Calculated properties

## Li6Ho(BO3)3 in P2_1/c, antisite holmium on the lithium sublattice (HoLi), 4e site (0.43, 0.0, 0.32)
r²SCAN with HSE06 band edges results
remark: further charges may be stable; 4f levels left out
transition level above valence band (+2/+1): 5.04 eV
transition level below conduction band (+2/+1): 1.55 eV
transition level above valence band (+1/0): 5.11 eV
transition level below conduction band (+1/0): 1.48 eV
transition level above valence band (0/-2): 5.90 eV
transition level below conduction band (0/-2): 0.69 eV

## Ca3Ga4Ge2 in C2/m
DFT-r2SCAN results
elastic constant (C11): 90.3 GPa
elastic constant (C12): 28.7 GPa
elastic constant (C13): 31.0 GPa
elastic constant (C22): 150 GPa
elastic constant (C23): 28.2 GPa
elastic constant (C33): 114 GPa

## K2NiS2 in Immm
DFT-r2SCAN results
energy above hull: 0.0 meV/atom
cohesive energy: 3.48 eV/atom
density: 2.95 g/cm³

## Ir3In2Al in P4/mmm, (001) plane strained biaxially by +1.2%
DFT-r2SCAN results
lowest optical phonon at the zone centre (negative if imaginary): 62.94 cm⁻¹

## NbWCo2 in R3m
DFT-r2SCAN results
volume: 13.7 Å³/atom

## Y2Au4Ga5 in Fmmm
DFT-r2SCAN results
width of hyperbolic range: 0.00 eV
mean interband ε2 from 800 to 2500 nm: 43

## Cr8Fe in I4/mmm
DFT-r2SCAN results
field gradient Vzz (Fe): 0.44 ×10²¹ V/m²
field gradient's asymmetry (Fe): 0.00

## Co2B in I4/mcm, double counting: fixed, kelvin: 600
r²SCAN+DMFT at 600 K with a fixed double counting results
magnetic ions' share of the states at the poorer edge of the gap by DMFT, taken as 0 if there is no gap or a wide band sets it: 0.00 %

## LaMn2Si2 in I4/mmm
DFT-r2SCAN results
remark: doubtful
lowest optical phonon at the zone centre (negative if imaginary): 151.1 cm⁻¹

## InAl2B5N8 in P3m1
optB86b-vdW results
theoretical band gap: 0.00 eV

## RuGe in Pnma
DFT-r2SCAN results
theoretical band gap: 0.00 eV
experiment: RuGe (B20 cubic, P213): band gap = 0.15 eV (ceramic, electrical resistivity)

## NiPdPtCu in I-4m2
DFT-r2SCAN results
plasma frequency: 5.46 eV
rms Fermi velocity: 4.60 ×10⁵ m/s
resistivity times mean free path: 10.2 ×10⁻¹⁶ Ω m²
lowest plasma frequency: 5.11 eV
highest plasma frequency: 5.62 eV
resistivity times mean free path along best axis: 9.32 ×10⁻¹⁶ Ω m²

## Hf3Te2 in I4/mmm
r²SCAN+D3(BJ) results
lowest optical phonon at the zone centre (negative if imaginary): 60.09 cm⁻¹

## HfAg2In in P2/m
BEEF-vdW results
formation energy: 0.04 eV/atom

## CoPt3 in Pm-3m, (100) surface, terminated by CoPt over 2 Pt and, on the other side, terminated by 2 Pt over CoPt
DFT-r2SCAN results
mean surface energy: 2.17 J/m²
mean tensile surface stress averaged over directions: 2.7 N/m

## Nb2Pd9Zn in P4/mmm
DFT-r2SCAN results
bulk modulus: 195 GPa

## amorphous hafnium aluminum scandium oxide (Al/(Hf+Al+Sc) = 0.33, Sc/(Hf+Al+Sc) = 0.3)
r²SCAN+rVV10 results
remark: a learned potential made the glass
density: 6.02 g/cm³

## Hf2Co3Ge in P63/mmc, (10-10) surface, 12.9 Å film
DFT-PBEsol results
density of states within about 0.2 eV of the Fermi level: 0.938 states/eV per atom

## Pb5SSe2Te2 in R3m
PET-OMAD-S (machine-learned potential) results
elastic constant C44: 41.28 GPa
Poisson's ratio (Hill average): 0.296
longitudinal speed of sound in a polycrystal: 3.009 km/s
transverse speed of sound in a polycrystal: 1.619 km/s
elastic Debye temperature: 173.6 K

## Ca2In/AlN(0001) Schottky contact
DFT-r2SCAN results
interface energy: 1.22 J/m²

## LaPd7O12 in Im-3
DFT-HSE06 results
theoretical gap of one spin: 0.84 eV

## LiAcPuTe3 in P2_1/m
r²SCAN+rVV10 results
electrons per atom (filled shells, Te 5s): 1.6
band centre from the valence band top (filled shells, Te 5s): -11.72 eV
electrons per atom (filled shells, Te 5p): 4.5
band centre from the valence band top (filled shells, Te 5p): -3.37 eV

## Cu2HgSnSeS3 in Cm
HSE06 + SOC results
undoped Seebeck coefficient (best conducting, 600 K): -365 μV/K
undoped Seebeck coefficient (best conducting, 900 K): -236 μV/K
undoped Seebeck coefficient (second, 600 K): -321 μV/K
undoped Seebeck coefficient (second, 900 K): -200 μV/K
undoped Seebeck coefficient (third, 600 K): -380 μV/K
undoped Seebeck coefficient (third, 900 K): -237 μV/K

## Rb8At3Br4 in C2/m
r²SCAN+rVV10 results
electrons outside the atoms per formula unit: 0.47

## LiTl2CuS2 in Ibam
r²SCAN+rVV10 results
field gradient Vzz (Cu): -0.48 ×10²¹ V/m²
field gradient's asymmetry (Cu): 0.17
quadrupole coupling size (Cu): 2.56 MHz
highest NQR line (Cu): 1.29 MHz
field gradient Vzz (S): -4.30 ×10²¹ V/m²
field gradient's asymmetry (S): 0.69

## ThGa2 in I4_1/amd, p-type conduction
r²SCAN + SOC results
remark: The undoped crystal's own electrons and holes change the coefficient by 10 μV/K or more up to 10²⁰ per cm³ at 300 K, up to 10²⁰ at 600 K and up to 10²¹ at 900 K, and the second set's often at heavier doping and lower temperature too. Those values hang on the overlap, and on giving electrons and holes the same relaxation time. r2SCAN can close a real gap. HSE06 gives these bands no gap
Seebeck coefficient at 900 K (doping 1e+18 per cm³): 7 μV/K
Seebeck coefficient at 900 K (doping 1e+19 per cm³): 9 μV/K
Seebeck coefficient at 900 K (doping 1e+20 per cm³): 21 μV/K
Seebeck coefficient at 900 K (doping 1e+21 per cm³): 66 μV/K

## La2PtPdP2 in P-6m2, neutral interstitial hydrogen atom (H_i), relative to the pure elements, supercell of 24 atoms
PET-OMAD-S (machine-learned potential) results
formation energy: -0.05 eV

## LaSc2Pt2 in I4/mmm
DFT-r2SCAN results
permittivity at 633 nm (ε1): -4.2
permittivity at 633 nm (ε2): 13

## BiMo2F11 in Ibam
r²SCAN+U results
sizes of spin moments (with spin-orbit coupling, Mo): 1.14 μB

## CaMg3SiN4 in I41/a, Ca on Mg's site, site 16f at 0.01 0.38 0.32
r²SCAN with HSE06 band edges results
unpaired electrons (charge +1): 1
unpaired electrons (charge 0): 0.00

## MgNi11 in C2/m
DFT-r2SCAN results
bulk modulus: 192 GPa

## zinc germanate in Pnma
DFT-HSE06 results
magnetic moment: 0.00 μB/atom